NbNiSn (F-43m), at 3 GPa / DFT-r2SCAN (remark: without LO-TO splitting) / top zone-centre optical mode: 227 cm^-1
K₂Zn₃S₄ (Ibam) / DFT-HSE06 / calculated minimum vertical gap between the valence and conduction bands: 3.81 eV; vs observed: K2Zn3S4 (P2/c): band gap = 3.7 eV (powder, diffuse reflectance)
Pb₃Ge₄ (R3̄m) / DFT (LDA) / density of states within about 0.4 eV of the Fermi energy: 0.171 states/eV per atom
InAl2N3 (I-4m2), +1% biaxial strain in the (001) plane, other dimensions held / revPBE0 / calculated band-gap energy: 3.57 eV
SrHf₂CoP₄ (P3m1) / DFT-r2SCAN (remark: the magnetic order is undecided) / net magnetic moment μ: 0.06 μ_B/atom
Ra₄ScWReO₁₂ (R3m) / r2SCAN shifted to the HSE06 gap / direct optical absorption onset E_onset at 1 μm⁻¹: 3.45 eV / calculated onset–gap separation (E_onset − E_gap): 0.17 eV / direct optical absorption onset E_onset at 10 μm⁻¹: 3.71 eV / α_dir(589 nm): 0.00 per μm / maximum theoretical PV efficiency for a 0.5-micrometer-thick absorber (direct absorption only): 1.5 %
Al3Ga2As5 (R3m) / DFT-r2SCAN / cell volume per atom: 22.8 Å3/atom
TaW₂S₄ (C2/m), lattice fixed to that of VW₂S₄ / DFT-HSE06 / calculated band-gap energy: 0.00 eV